DFT results

With r2SCAN+rVV10, we obtain for Ag1 S4 Ta2 (P-3m1, no. 164) an energy above hull of 48 meV/atom, a cohesive energy of 5.60 eV/atom, a states at Fermi level of 0.32 per eV per atom, an unenhanced Sommerfeld coefficient of 5.25 mJ/(mol K²), a density of 7.81 g/cm³ and a formation energy with spin-orbit coupling of -0.995 eV/atom.

Calculations on Mn4 P4 Ta5 (I4/m, no. 87) with DFT-r2SCAN yield an energy above hull of 21 meV/atom, a cohesive energy of 5.81 eV/atom, a states at Fermi level of 0.49 per eV per atom, an unenhanced Sommerfeld coefficient of 15.1 mJ/(mol K²), a density of 11.76 g/cm³ and a formation energy with spin-orbit coupling of -0.714 eV/atom.

In the lab, TlI (Cmcm) shows a standard entropy of 128 J/(mol K) (298.15 K, evaluated compilation). With a learned potential, harmonic, on a structure that the potential relaxed and DFT didn't, we obtain for rock-salt TlI a ratio of the lowest phonon gap's upper edge to its lower (1 if there is no gap) by a learned potential of 1, a zero-point energy by a learned potential of 9.1 meV per atom and a vibrational entropy at 298 K by a learned potential of 127.2 J/(mol K).

With DFT-r2SCAN, we obtain for Ag1 Ga1 S4 Si1 (I-4, no. 82) a vibrational entropy (50 K) of 28.0 J/(mol K), a vibrational entropy (100 K) of 72.1 J/(mol K), a vibrational entropy (200 K) of 147.7 J/(mol K), a vibrational entropy (298 K) of 205.1 J/(mol K), a vibrational entropy (600 K) of 317.8 J/(mol K) and a vibrational entropy (1000 K) of 404.6 J/(mol K).

Calculations on Mo5 Pd1 Rh4 (P4/mmm, no. 123) with DFT-r2SCAN yield an energy above hull of 28 meV/atom, a cohesive energy of 5.54 eV/atom, a states at Fermi level of 0.58 per eV per atom, an unenhanced Sommerfeld coefficient of 13.8 mJ/(mol K²) and a density of 11.36 g/cm³.

Calculations on Ag2 Ba1 In1 Mg1 (I-4m2, no. 119) with DFT-r2SCAN yield an energy above hull of 77 meV/atom, a cohesive energy of 2.67 eV/atom, a states at Fermi level of 0.54 per eV per atom, an unenhanced Sommerfeld coefficient of 6.40 mJ/(mol K²) and a density of 6.14 g/cm³.

Calculations on VGe2 (I4/mmm) with DFT-r2SCAN yield an entropy at 298.15 K of 87.60 J/(mol K).

Calculations on Ge1 La4 Ni3 (Pmm2, no. 25) with DFT-r2SCAN yield an energy above hull of 43 meV/atom, a cohesive energy of 4.63 eV/atom, a states at Fermi level of 0.77 per eV per atom, an unenhanced Sommerfeld coefficient of 14.56 mJ/(mol K²) and a density of 7.07 g/cm³.

Calculations on Mn1 Si1 Sm1 (P4/nmm, no. 129) with DFT-r2SCAN yield an energy above hull of 0.0 meV/atom, a states at Fermi level of 0.27 per eV per atom, an unenhanced Sommerfeld coefficient of 1.89 mJ/(mol K²), a density of 6.38 g/cm³ and a net moment without 4f moments of 0.00 μB per formula unit.

With PBEsol+DMFT, we obtain for V2Si (I4/mcm) an electronic heat capacity coefficient γ of 10.017 mJ/(mol K²).

With PBEsol+DMFT, we obtain for Al1 Mo2 (I4/mmm, no. 139) an electronic heat capacity coefficient γ of 7.677 mJ/(mol K²).

When Ge1 O2 (phase not stated) is measured, the standard entropy is 13.21 cal/(mol K) (298 K). With DFT-r2SCAN, we obtain for Ge1 O2 (Ama2, no. 40) a vibrational entropy (50 K) of 6.3 J/(mol K), a vibrational entropy (100 K) of 17.4 J/(mol K), a vibrational entropy (200 K) of 39.6 J/(mol K), a vibrational entropy (298 K) of 58.5 J/(mol K), a vibrational entropy (600 K) of 100.5 J/(mol K) and a vibrational entropy (1000 K) of 135.9 J/(mol K).